Calculated properties

Formula	Symmetry	expt.	Functional	Bulk modulus B [GPa]
α-ferrous sulfate	-	-	r2SCAN+U	73
PtCr2O8	C2/m	-	r2SCAN+rVV10	38
BaMn2O8	Fddd, orthorhombic	-	DFT-r2SCAN	55
NiMgLa2O6	R-3, rhombohedral	-	r2SCAN+U	168
IrCaNaH6	F-43m, cubic	-	DFT-r2SCAN	47
silver arsenate	C2/c, monoclinic	-	DFT-r2SCAN	74
BeZn2CdS4	I-42m, tetragonal	-	r2SCAN+rVV10	80
Ge2NiCl6	P-3, trigonal	-	r2SCAN+rVV10	18
gadolinium gallium garnet	Ia-3d, cubic	bulk modulus 169 GPa (X-ray diffraction in a diamond-anvil cell to 10.2 GPa)	DFT (LDA)	182
CuNi3Y2Si4	P-4m2, tetragonal	-	DFT-r2SCAN	145
W2La2C3	C2/m, monoclinic	-	PET-OMat-S (machine-learned potential)	138
AlInSc	P-6m2, hexagonal	-	DFT-r2SCAN	80